Simulation summary

* tetragonal AlNiCuTa [No. 99]: PBEsol (remark: without LO-TO splitting) highest optical phonon frequency at Γ 309 1/cm
* InAl2N2As [I-4m2]: PET-OMat-S (machine-learned potential) (remark: without LO-TO splitting) highest optical phonon frequency at Γ 529 1/cm
* RuCu2Al [P-3m1]: PET-MAD-S 1.6 (machine-learned potential) (remark: without LO-TO splitting) highest optical phonon frequency at Γ 319 1/cm
* cubic Al₂RhLi [No. 225]: PET-OMAD-S (machine-learned potential) (remark: without LO-TO splitting) highest optical phonon frequency at Γ 446 1/cm
* HfNbN [P3m1]: PBEsol (remark: without LO-TO splitting) highest optical phonon frequency at Γ 537 1/cm
* Zr5Ti9S28 [C2/m]: r2SCAN+rVV10 (remark: without LO-TO splitting) highest optical phonon frequency at Γ 376 1/cm
* ilmenite-type magnesium metagermanate [No. 148]: PET-OMAD-S (machine-learned potential) (remark: without LO-TO splitting) highest optical phonon frequency at Γ 682 1/cm [expt.: highest zone-centre phonon = 719 cm⁻¹ (powder, 293 K, Raman spectroscopy)]
* B1 cadmium monoxide: PBEsol (remark: without LO-TO splitting) highest optical phonon frequency at Γ 254 1/cm [expt.: highest zone-centre phonon = 262 cm⁻¹ (rocksalt, infrared measurements)]